Computed values

According to DFT-r2SCAN, the (100) surface of YbNi4Cd in F-43m (ending in 2 Ni over Yb) has a work function of 4.2 eV. At the r2SCAN with HSE06 band edges level, N_{O} in Ba₂InGaO₅ in Imma, no. 74 (site 4c at 0.25 0.25 0.25) shows a zero-phonon energy for electron capture at a centre of charge 0 of 1.56 eV, a Franck–Condon relaxation energy on electron trapping by the 0 charge state of 0.95 eV, a mean phonon energy Eph for capture of an electron by the 0 charge state of 50 meV, a lower bound on the HR factor for electron capture at charge 0 of 18.9, a classical activation energy for non-radiative electron capture by a centre of charge 0 of 0.10 eV and an emission peak energy for radiative electron capture in charge state 0 of 0.61 eV. According to DFT-r2SCAN, CuC2N8·H2O in C2/c has an elastic constant C44 of 19.8 GPa, an elastic constant C55 of 38.4 GPa, an elastic constant C66 of 30.2 GPa, an elastic constant C15 of -56.0 GPa, an elastic constant C25 of -24.6 GPa and an elastic constant C35 of -22.2 GPa. At the r2SCAN+U level, CoRh2O4 in Imma shows a largest site-resolved magnetic moment of 2.57 μ_B, a μ0M of 0.00 T and an energetic preference for ferromagnetism over the lowest-lying alternative ordering of -6 meV per magnetic atom. In the lab, CoRh2O4 (Fd-3m) shows an ordered moment of 3.11 μB (for Co, at 4 K, by neutron diffraction, on a powder). According to DFT-r2SCAN, Sc₂Pt₆Ga₁₅ in Cmcm, no. 63 (no spin) has an atomic volume of 17 Å3/atom. According to DFT-r2SCAN, TmPtGe in Pnma (remark: metallic, and in good metals electrons carry most of the heat) has a Pugh's ductility index (B/G) of 2.32, a longitudinal speed of sound of 4.13 km s⁻¹, a shear wave velocity of 2.16 km s⁻¹, a vm of 2.42 km s⁻¹, a Debye temperature θD of 271 K and a lower limit of lattice thermal conductivity of 0.67 W/(m·K). According to r2SCAN+rVV10, amorphous C85B10Si5 at 3.046 g/cm³ (remark: a learned potential made the glass) has a phonon heat capacity Cv(500 K) in the harmonic approximation of 1.24 kJ/(kg K) and a phonon heat capacity Cv(600 K) in the harmonic approximation of 1.40 kJ/(kg K). At the DFT-r2SCAN level, YMn₂GeN in Cmcm, no. 63 shows a maximum sphere-projected spin moment of 2.81 μ_B and an energy of the most stable non-altermagnetic spin configuration with respect to the most stable altermagnetic one of -185 meV per magnetic atom. At the DFT-r2SCAN level, SrMgAu2Sn in I-4m2 shows an electronic density of states N(EF) with SO coupling of 0.57 per eV per atom. According to r2SCAN+rVV10, AuRhBr₄ in C2/c, no. 15 has a Rh-site Vzz of 2.24 ×10²¹ V/m² and a Rh quadrupolar asymmetry parameter ηQ of 0.11. At the r2SCAN+rVV10 level, rubidium sulphide (Rb₂S) in Pnma, no. 62 shows an elastic constant C11 of 22.2 GPa, an elastic constant C12 of 13.3 GPa, an elastic constant C13 of 13.4 GPa, an elastic constant C22 of 30.7 GPa, an elastic constant C23 of 16.2 GPa and an elastic constant C33 of 35.4 GPa. At the r2SCAN+rVV10 level, K₈Sr₈PbSn₇HCl₃₈F in P1, no. 1 shows a shear modulus μ of 13 GPa and an elastic modulus (E) of 35 GPa.